Within DFT-r2SCAN, BaSi(AsO₄)₂ (#12) is found to have a gap slope with pressure of 41.4 meV/GPa, a calculated gap slope with log volume of -2.72 eV, a calculated least direct gap slope with log volume of -1.05 eV and a hydrostatic bulk modulus of 65.8 GPa.
BaMn2Sb2 (I4/mmm) was studied in optB88-vdW, where its spin moment of Mn equals 3.67 μB. Experimentally, it has an ordered moment of 3.83 μB (tetragonal ThCr2Si2-type, single crystal, for Mn, 6 K, single-crystal neutron diffraction).
RbLiBeTe₂ (#119) was studied in r2SCAN+rVV10, where its electrons per atom (filled shells, Rb 4p) equals 6.0, its band centre from the valence band top (filled shells, Rb 4p) equals -11.18 eV, its electrons per atom (filled shells, Te 5s) equals 1.7, its band centre from the valence band top (filled shells, Te 5s) equals -10.25 eV, its electrons per atom (filled shells, Te 5p) equals 4.8 and its band centre from the valence band top (filled shells, Te 5p) equals -1.74 eV.
Within DFT-r2SCAN, Fe14AlSi (P4/mmm) is found to have a mean Bader basin volume (Fe) of 11.9 Å³, a mean Bader basin volume (Al) of 7.5 Å³ and a mean Bader basin volume (Si) of 13.8 Å³.
a-Zr-La-O (cation ratio Zr:La = 58:42) was studied in r2SCAN with HSE06's shift (remark: a learned potential made the glass), where its calculated Tauc gap equals 5.193 eV and its refractive index at 633 nm equals 2.120.
Within DFT-r2SCAN, VWRhPt (#47) is found to have a field gradient Vzz (V) of 2.94 ×10²¹ V/m², a field gradient's asymmetry (V) of 0.09, a quadrupole coupling size (V) of 3.69 MHz and a highest NQR line (V) of 0.791 MHz.
Sr₆N₃I₂Cl (#164) was studied in r2SCAN+rVV10, where its hole mass (in the ab plane) equals 9.1 m_e.
Ba₂MgSe₂F₂ (#115) was studied in DFT-PBEsol, where its static permittivity equals 11.
Within r2SCAN shifted to the HSE06 gap, LuMg₂Cr₃S₈ (#166) is found to have a refractive index at long wavelengths of 2.50, an electronic permittivity of 6.23, a refractive index at 589 nm of 2.68, a birefringence at long wavelengths of 0.058, a birefringence at 589 nm of 0.078 and a Abbe number of 8.7.
Within r2SCAN with HSE06 band edges, As on Se's site in Cu3POSe3 (Cm) (site 2a at 1.0 0 0.36) is found to have a transition level above valence band (0/-1) of 0.06 eV and a transition level below conduction band (0/-1) of 1.21 eV.
Within DFT-r2SCAN, HfAuAl2 (P4/mmm) is found to have a unscreened plasma energy of free electrons of 5.52 eV, a least unscreened plasma energy over polarisations of 5.34 eV, a lowest plasmon of 16.72 eV, a sunlight absorbed by an opaque piece of 44 %, a daylight through a 10 nm film of 26 % and a width of hyperbolic range of 0.00 eV.
Al replacing Sb in SbPS₄ (#2) (Wyckoff 2i, x = 0.41, y = 0.48, z = 0.84, growth conditions giving the defect its lowest formation energy) was studied in r2SCAN+rVV10 with HSE06 band edges (remark: further charges may be stable), where its formation energy with Fermi level in mid gap equals 0.41 eV.
Y₃LuSi₄ (#8) was studied in DFT-r2SCAN, where its density equals 5.408 g/cm³, its mean distance to the nearest neighbour equals 2.708 Å, its lattice constant a equals 8.502 Å, its lattice constant b equals 7.636 Å, its lattice constant c equals 5.656 Å and its β of the conventional cell equals 112.1 °.
Within r2SCAN+rVV10, Cs₃LiPu₂Se₆ (#12) is found to have a magnetisation of 0.24 T.
Ca2NiRh3Sb4 (P-4m2) was studied in DFT-r2SCAN, where its reflectance (450 nm) equals 36 %, its reflectance (550 nm) equals 46 %, its reflectance (633 nm) equals 51 % and its reflectance (650 nm) equals 52 %.
Mg₁₄ZnSb (#38) was studied in DFT-r2SCAN, where its energy of formation equals 0.0 eV per atom.
PdPtAg₇ (#174) was studied in DFT-PBEsol, where its energy of formation equals 0.0 eV per atom.
La₂Ir₄Si₄ON (#123) was studied in MACE-MPA-0 (machine-learned potential), where its bulk modulus equals 177 GPa.
Within DFT-r2SCAN, Sr₂Ca₅Mg (#139) is found to have an energy of formation of 0.0 eV per atom.
Sn replacing In in YSc₂In₃Se₆ (#12) (Wyckoff position 2d (0, 0.5, 0.5), growth conditions most favorable for the defect) was studied in r2SCAN+rVV10 with HSE06 band edges (remark: further charges may be stable), where its formation energy with Fermi level in mid gap equals 1.12 eV.
Within DFT-r2SCAN, Pd4PtAu (P4/mmm) is found to have a magnetisation of 0.20 T and a spin polarisation at Fermi level of -44 %.
Within r2SCAN+rVV10, Ti₂TaNi (#123) is found to have a volume of 15 Å³ per atom.
Holes in LaY15O24 (C2) was studied in r2SCAN + spin-orbit coupling (remark: The holes are so heavy that they may hop rather than move in bands, which the calculation assumes), where its highest power factor over relaxation time (300 K) equals 8.0 ×10¹⁰ W/(m K² s), its highest power factor over relaxation time (600 K) equals 11 ×10¹⁰ W/(m K² s) and its highest power factor over relaxation time (900 K) equals 12 ×10¹⁰ W/(m K² s).
Within DFT-r2SCAN, Y₃GeO₅(OH)₃ (#11) is found to have an electron density of states mass of 0.51 m_e, an effective density of conduction states at 300 K of 9.1e+18 per cm³, a distance to the next conduction band of 0.79 eV, a hole mass of 2.2 m_e, a hole density of states mass of 5.3 m_e and an effective density of valence states at 300 K of 3e+20 per cm³.
Cs2Zn2CrTe4 (C2/m) was studied in r2SCAN+rVV10, where its electron mass (along b) equals 0.67 m_e, its electron mass (at 29° from [101]) equals 13 m_e and its electron mass (at 10° from [10−1]) equals 34 m_e.
a Tb(101̄0) contact on GaAs(100) was studied in r2SCAN+rVV10 with HSE06 band edges (remark: this method failed a lab check: a barrier's change between two metals on one substrate; 4f levels left out), where its electron barrier equals 0.70 eV and its hole barrier equals 0.61 eV. In experiments on Tb on GaAs, the Schottky barrier for electrons is 0.75 eV (film, 1e+16 carriers per cm³, MOCVD-grown GaAs, metal deposited in UHV, I-V).
TlBi2GaO6 (R3) was studied in DFT-r2SCAN, where its volume equals 14 Å³ per atom.
Within r2SCAN with HSE06 band edges, Zn vacancy in Mg5ZnO6 (C2/m) (remark: further charges may be stable) is found to have a zero phonon line (electron capture at charge -1) of 4.02 eV, a relaxation energy (electron capture at charge -1) of 1.22 eV, a mean phonon energy (electron capture at charge -1) of 66 meV, a lower bound on the Huang Rhys factor (electron capture at charge -1) of 18.3, a classical barrier to nonradiative capture (electron capture at charge -1) of 1.62 eV and an emission peak if radiative (electron capture at charge -1) of 2.80 eV.
A neutral O vacancy in Rb2CdO2 (Pbcn) (O-rich) was studied in DFT-r2SCAN, where its unrelaxed formation energy equals 3.76 eV and its change of net moment equals 0.0 μB.
ReO3 (P6/mmm) was studied in PBEsol+SOC, where its density of states within about 0.2 eV of the Fermi level equals 0.203 states/eV per atom and its mean Fermi velocity equals 7.067 10⁵ m/s.
Within DFT-HSE06, SrCu₂CdF₈ (#82) is found to have a calculated least direct gap of 5.05 eV.
VSe (P63/mmc) was studied in DFT-HSE06 (remark: not the ground state; without LO-TO splitting), where its top optical phonon equals 263 cm⁻¹.